{"formula": "As3Sc10Sn3", "sg": "P-62m, No. 189", "xc": "r²SCAN", "volume [Å³/atom]": 21.4}
{"formula": "InRh5Sc6", "sg": "Immm, No. 71", "xc": "r²SCAN", "volume [Å³/atom]": 17.5}
{"formula": "AgFePt2", "sg": "P4/mmm, No. 123", "xc": "N12", "volume [Å³/atom]": 14.7}
{"formula": "palladinite (OPd)", "case": "+2% uniaxial strain along [001]", "xc": "r2SCAN0", "volume [Å³/atom]": 12.3, "experimental value": "unstrained OPd (P42/mmc): volume 12.23 Å³/atom (diffraction)"}